Computed values

r2SCAN predicts that Sr2GaTaO6 (Fm-3m) has a net magnetic moment μ of 0.00 Bohr magnetons per atom. PBEsol predicts that the (100) surface of Nb2W3Mo2 (C2/m) (4.9 Å film) (remark: doubtful: it includes the strain energy of another functional's geometry) has a surface energy of 3.38 J/m². PBEsol predicts that a Sn dopant on a P site (site 2 of 2) in B6N3AsP2 (Cm) (site fraction 1/4) has an electronic DOS in a window of about ±0.4 eV centered on the Fermi energy of 0.048 states/eV per atom. r2SCAN+rVV10 gives Na2CuSbBr6 (R3) a static dielectric constant κ of 8.7. r2SCAN predicts that Hf6N (P-31m) has a heat of formation of -0.60 eV per atom. r2SCAN predicts that BaLaSbSe (F-43m) has a net magnetic moment μ of 0.00 Bohr magnetons per atom. PBEsol gives bcc K (remark: doubtful) a mean nearest-neighbour distance of 4.512 Å, a unit-cell parameter a of 5.209 Å and an avg. NN distance at the K site (8 neighbors) of 4.512 Å. When K (Im-3m) is measured, a = 5.344 Å (bcc, 298 K). HSE06 gives PbBiO(AsO4) (C2/m) a computed E_g (direct) of 3.79 eV. HSE06 gives LaAcO3 (P3m1) a computed electronic band gap of 5.24 eV. PBEsol gives ZrPtGe (F-43m) a lowest zone-centre optic mode frequency (negative when imaginary) of 177.2 cm⁻¹, a mean clamped-ion dielectric constant of 17.29, a long-wavelength refractive index n_∞ averaged over polarisation directions of 4.158 and an optical birefringence (extraordinary minus ordinary) of 0.000. r2SCAN predicts that ZrTa2Tc3 (P4/mmm) has a heat of formation of -0.53 eV per atom. r2SCAN predicts that Tl2SnS3 (Cmcm) has a ρ of 6.10 g/cm³, an energy relative to competing phases of 3 meV atom⁻¹ and an atomisation energy per atom of 3.22 eV per atom. Experimentally, Tl2SnS3 (monoclinic, C2/m) has a density of 6.3 g/cm³ (calculated from lattice parameters, X-ray density). r2SCAN+rVV10 predicts that NaTl2AlF6 (Fm-3m) has a pressure coefficient of the mean refractive index of 8.61 10⁻³ per GPa, a maximum stress-optic constant C of 5 per TPa, a maximum acousto-optical figure of merit n⁶p²/(ρv³) for longitudinal sound waves of 5.32 10⁻¹⁵ s³/kg and a maximum Brillouin figure of merit n⁷p²/(ρv) of 51.3 10⁻⁹ m² s/kg. r2SCAN predicts that Pb3C12ClF5 (P1) has an average volume per atom of 14.0 A^3/atom. at 0 K, r2SCAN predicts that Li5AsS4Cl2 (Amm2) has a max. clamped EO coefficient r_ij of 4.96 pm/V, a maximum ratio of clamped n³r to the dielectric constant in the field direction of 3.91 pm/V and a constant-strain EO figure of merit n³r in the most favorable direction of 38.5 pm/V. PBEsol on HSE06 bands + spin-orbit coupling gives AlSb (ε_[110] = -3%, uniaxial) a mean mobility of electrons over crystal directions at room temperature of 405.0 cm² V⁻¹ s⁻¹, an electron mobility parallel to the applied stress at room temperature of 330.5 cm² V⁻¹ s⁻¹, an electron mobility μ_e at room temperature averaged over directions normal to the stress axis of 442.2 cm² V⁻¹ s⁻¹, an orientation-averaged mobility of holes at room temperature of 1056 cm² V⁻¹ s⁻¹, a 300 K mobility of holes in the loading direction of 2020 cm² V⁻¹ s⁻¹ and a μ_p (⊥ stress, avg., 300 K) of 574.3 cm² V⁻¹ s⁻¹. Experimentally, unstrained AlSb (F-43m) has an electron mobility of 200 cm²/(V s) (295 K, Hall mobility). Experimentally, unstrained AlSb (cubic, F-43m) has a hole mobility of 420 cm²/(V s) (300 K).